According to r²SCAN, KBiP2S6 (space group #4) has a r2SCAN band gap without spin-orbit coupling of 2.53 eV. When KBiP2S6 (P21) is measured, the band gap is 2.3 eV (powder, 295 K, UV-vis diffuse reflectance).
At the r²SCAN level, RaSe3 (space group P-421m) shows a r2SCAN band gap without spin-orbit coupling of 1.36 eV.
At the r²SCAN level, Sr3(SH)4S (space group P-3m1) shows a r2SCAN band gap without spin-orbit coupling of 3.49 eV.
According to r²SCAN, Rb3CuTe2 (space group R-3c) has a r2SCAN band gap without spin-orbit coupling of 2.28 eV.
At the r²SCAN level, Rb2ZrS3 (space group #63) shows a r2SCAN band gap without spin-orbit coupling of 2.06 eV.
At the r²SCAN level, Cs3Sr2CaF9 (space group #164) shows a r2SCAN band gap without spin-orbit coupling of 7.46 eV.
At the r²SCAN level, Ca3TeS2 (space group #164) shows a r2SCAN band gap without spin-orbit coupling of 1.58 eV.
According to r²SCAN, C12H6N4O2Zn (space group Pc) has a r2SCAN band gap without spin-orbit coupling of 2.48 eV.
According to r²SCAN, CsKAgSb (space group #11) has a r2SCAN band gap without spin-orbit coupling of 1.26 eV.
According to r²SCAN, K3NaMg2Cl8 (space group #164) has a r2SCAN band gap without spin-orbit coupling of 5.67 eV.
At the r²SCAN level, Ca2HfSnN4 (space group #10) shows a r2SCAN band gap without spin-orbit coupling of 1.58 eV.
According to r²SCAN, Rb2PdO2 (space group Immm) has a r2SCAN band gap without spin-orbit coupling of 1.53 eV.